Simulation summary

* Co2IrMo in Cmcm, no. 63: r2SCAN+SOC anisotropy constant K 3.71 MJ/m³, E_MAE 0.58 meV per magnetic atom
* NbS2 in R-3m, +2.4% biaxial strain in the (0001) plane: rVV10 computed bandgap 0.00 eV [observed: unstrained NbS2 (2H, P63/mmc): band gap 0 eV (a metal, no gap)]
* AgAlY2 in P4/mmm, no. 123: r2SCAN meta-GGA imaginary part of the interband dielectric function at 3 eV 12, imaginary part of the interband dielectric function at 5 eV 4.7
* CuSnSr in P-6m2, no. 187: r2SCAN meta-GGA modulus of the copper nuclear quadrupole coupling e²Qq/h 38.9 MHz, highest nuclear quadrupole resonance frequency of copper 19.5 MHz, electric field gradient Vzz at Sn 13.9 ×10²¹ V/m², Sn quadrupolar asymmetry parameter ηQ 0.00
* Rb2Cr2O7 in C2/c: HSE06 hybrid DFT high-frequency relative permittivity 2.70, optical index n 1.64, n_max − n_min 0.079, R (below Eg) 0.059, clamped-ion polarisability 16.9 Å³ per formula unit [observed: Rb2Cr2O7 (phase not stated): refractive index 1.74 (at 589 nm, middle principal value)]
* GaNbO4 in C2/m, Ti on Nb's site: r2SCAN with HSE06 band edges number of unpaired electrons in the +2 charge state 1, number of unpaired electrons in the +1 charge state 0.00, number of unpaired electrons in the 0 charge state 1, number of unpaired electrons in the -1 charge state 0.00
* O7Sc2Ti2 in C2/m, no. 12: r2SCAN meta-GGA lattice thermal conductivity along the most conductive direction at 300 K (BTE, r2SCAN) 7.58 W/m-K
* YRh in P63/mmc: RPA@r2SCAN formation energy from the elements -0.73 eV atom⁻¹ [observed: YRh (Pm-3m): formation enthalpy -152 kJ/mol]